At the r²SCAN level, NbW3Mo8 (space group Cmmm) shows an E_form of -0.03 eV per atom.

According to r2SCAN+SOC, V3TiC2Ge2 (space group P3m1) has an E_form of -0.65 eV per atom.

At the r2SCAN+rVV10 level, Co2Si3Se3 (space group #148) shows an E_form of -0.36 eV per atom.

According to BEEF-vdW, HfZrN2O (space group #107) has an E_form of -2.17 eV per atom.

As measured, CuAl2 (I4/mcm) has a formation enthalpy of -9.75 kcal/mol (298 K). According to revPBE+D3, θ-copper dialuminide (space group #140) has an E_form of -0.12 eV per atom.

According to r²SCAN, MgHfIrAl (space group #216) has an E_form of -0.71 eV per atom.

According to BEEF-vdW, LaPdMgGa2 (space group #22) has an E_form of -0.60 eV per atom.

At the r²SCAN level, ullmannite-type NiSbSe shows an E_form of -0.31 eV per atom.

According to r²SCAN, La3Mg7Cu4 (space group #12) has an E_form of -0.10 eV per atom.

According to HSE, CrRh2Sn (space group Fm-3m) (remark: doubtful: it includes the strain energy of another functional's geometry) has an E_form of -0.57 eV per atom.

According to HSE06+D3, reedmergnerite (NaSi3BO8) has an E_form of -2.80 eV per atom.

At the r²SCAN level, KPdU2S4 (space group #63) shows an E_form of -1.62 eV per atom.

At the LDA level, WMo5Pt2 (space group P-4m2) (remark: doubtful: it includes the strain energy of another functional's geometry) shows an E_form of -0.10 eV per atom.

According to r²SCAN, Ge2ZnS2Te (space group #164) has an E_form of -0.19 eV per atom.

According to r²SCAN, YMn4B4 (space group P2/c) has an E_form of -0.37 eV per atom.

At the r²SCAN level, La10Si3Sb3 (space group #189) shows an E_form of -0.90 eV per atom.

As measured, CuGaSe2 (I-42d) has a formation enthalpy of -316.6 kJ/mol. At the rev-vdW-DF2 level, chalcopyrite CGSe shows an E_form of -0.46 eV per atom.

At the r²SCAN level, scheelite-type AgTcO4 (space group I41/a) shows an E_form of -1.23 eV per atom.

When ThN (Fm-3m) is measured, the formation enthalpy is -379 kJ/mol (298.15 K, derived from the decomposition pressure of Th3N4). According to r2SCAN+D4, rock-salt ThN (space group Fm-3m) has an E_form of -1.79 eV per atom.

According to PET-MAD-S 1.6 (machine-learned potential), ordered Sn0.1Si0.9 (space group #160) has an E_form of 0.07 eV per atom.

At the GGA-PBEsol level, Cs2CdSn3Se8 (space group #19) shows an E_form of -0.63 eV per atom.

According to HSE, Sc3Au2Cu (space group P4/mmm) (remark: doubtful: it includes the strain energy of another functional's geometry) has an E_form of -0.67 eV per atom.

At the r²SCAN level, Mg3HfO5 (space group #51) shows an E_form of -3.20 eV per atom.

At the AM05 level, ordered W0.25Mo0.75Ru (space group #187) (remark: doubtful: it includes the strain energy of another functional's geometry) shows an E_form of 0.09 eV per atom.